First-principles data

Task: estimate the PET-OMat-S (machine-learned potential) result for Cd4SSe2Te [I-42m].
Answer: volume 30.4 A^3/atom

Measurements on NiGe (Pnma) find a volume of 13.40 Å³/atom (diffraction).
Q: What does r2SCAN+SOC give for the nickel germanide NiGe [P213]?
A: The volume is 12.7 A^3/atom.

Task: estimate the DFT (r2SCAN) result for Y5Ni2Bi [I4/mcm].
Answer: volume 25.0 A^3/atom

Q: What does vdW-DF3-opt1 give for hR24-WB3 [R-3m]?
A: The volume is 9.1 A^3/atom.

Task: estimate the DFT (PBEsol) result for MnZnS2 [P3m1] (spins alternating (0001) planes).
Answer: volume 20.1 A^3/atom

Q: What does PET-MAD-S 1.6 (machine-learned potential) give for Sr2CaPBi [P4/mmm]?
A: The volume is 36.0 A^3/atom.

Task: estimate the DFT (r2SCAN) result for FeSn4 intermetallic [P4/mmm].
Answer: volume 24.2 A^3/atom

Q: What does HISS give for AlB4NP4 [R3m] (at 10 GPa)?
A: The volume is 11.1 A^3/atom.

In the lab, PdSe2 (Pbca) at ambient pressure shows a volume of 21.20 Å³/atom (diffraction).
Q: What does DFT (PBEsol) give for the palladium selenide PdSe2 [P21/c] (at 3 GPa)?
A: The volume is 19.5 A^3/atom.

Task: estimate the DFT (r2SCAN) result for ordered Ga0.25Al0.75N [P63mc].
Answer: volume 10.7 A^3/atom

Q: What does DFT (PBEsol) give for TaGa2Al3 [P-4m2]?
A: The volume is 16.6 A^3/atom.

Q: What does DFT (r2SCAN) give for the chromium vanadium selenide CrVSe3 [R-3]?
A: The volume is 20.2 A^3/atom.

Q: What does hybrid DFT (HSE06) give for MgPd2Ga intermetallic [Cmcm]?
A: The volume is 15.1 A^3/atom.

Task: estimate the DFT (PBEsol) result for the iron aluminum vanadium silicide Fe6Al3VSi2 [Cmmm] (-0.8% [001] uniaxial strain).
Answer: volume 10.9 A^3/atom

Task: estimate the DFT (r2SCAN) result for Ag2CdSiSTe3 [P1] (P1 order with 50% unlike pairs).
Answer: volume 29.0 A^3/atom

Q: What does DFT (r2SCAN) give for Ru2InGa4Al intermetallic [Pnnm]?
A: The volume is 18.1 A^3/atom.

Task: estimate the HSE06+D3(BJ) result for C12H16Cl2AuN4O8 [P-1].
Answer: volume 10.0 A^3/atom

In experiments on MgInBr3 (Pnma), the volume is 28.69 Å³/atom (diffraction).
Task: estimate the r2SCAN+rVV10 result for the magnesium indium bromide MgInBr3 [P63/mmc].
Answer: volume 29.1 A^3/atom

Task: estimate the r2SCAN+rVV10 result for the cobalt tin arsenide Co3Sn3As4 [C2].
Answer: volume 17.7 A^3/atom

Task: estimate the hybrid DFT (HSE06) result for the scandium hafnium niobium oxide ScHf2NbO8 [I-4m2].
Answer: volume 12.8 A^3/atom

Q: What does DFT (r2SCAN) give for the barium palladium tin arsenide Ba2Pd4Sn3As [P-4m2]?
A: The volume is 23.9 A^3/atom.

Q: What does PET-MAD-S 1.6 (machine-learned potential) give for Rh2Pt3Cu2 intermetallic [R3m] (at 8 GPa)?
A: The volume is 13.5 A^3/atom.

Task: estimate the DFT (r2SCAN) result for Ta2WFe [Fm-3m].
Answer: volume 15.6 A^3/atom

Task: estimate the DFT (r2SCAN) result for SrCa2La intermetallic [R-3m].
Answer: volume 44.9 A^3/atom

Q: What does DFT (r2SCAN) give for ordered Sn0.5Ge0.5O2 [Cmmm]?
A: The volume is 10.7 A^3/atom.

Task: estimate the DFT (r2SCAN) result for the lanthanum scandium hafnium oxide LaScHfO5 [Fdd2].
Answer: volume 13.5 A^3/atom

Q: What does DFT (r2SCAN) give for Sr2MgC3O9 [P31c]?
A: The volume is 12.3 A^3/atom.

Measurements on Na3CuCO7P (P21/m) find a volume of 11.52 Å³/atom (300 K, diffraction).
Q: What does DFT (r2SCAN) give for Na3CuCO7P [P21/m]?
A: The volume is 11.4 A^3/atom.

Experimentally, Sr5V3O12Cl (P63/m) has a volume of 15.70 Å³/atom (diffraction).
Task: estimate the DFT (r2SCAN) result for Sr5V3O12Cl [P63/m].
Answer: volume 15.7 A^3/atom

Task: estimate the r2SCAN+rVV10 result for Al2TeSe2 [I41md].
Answer: volume 28.2 A^3/atom

Q: What does hybrid DFT (HSE06) give for TiNb4 intermetallic [C2/m] (+0.8% [100] uniaxial strain)?
A: The volume is 17.7 A^3/atom.

Q: What does SevenNet-0 (machine-learned potential) give for B20 CrGe [P213]?
A: The volume is 13.6 A^3/atom.